Compound	Space group	Case	Functional	Calculated band gap [eV]	experiment
Ca₃BC₂H	P4/mmm, No. 123	-	HSE06	0.00	-
14H-SiC	-	+1.5% biaxial strain in the (10-10) plane	PBE0@PBE	3.19	unstrained SiC (6H, P63mc): band gap 3.0 eV (UV-Vis-NIR transmission)
W₃Zn₂K₂O₁₂	P1, No. 1	-	HSE06	5.74	-
Al₂Ru₃Cu	P-3m1, No. 164	-	optB88-vdW	0.00	-
ZrLu₂H₂O₄	I4/mmm, No. 139	-	DD-r²SCANH with spin-orbit coupling	3.39	-
UBe₂N₂	P-3m1, No. 164	-	r2SCAN	0.00	-
MgCsI₃	P6₃/mmc, No. 194	-	r²SCANh	4.31	band gap 4.8 eV (CsNiCl3 type, approximate value)
AlGe₂Se	P-3m1, No. 164	-	HSE06	0.98	-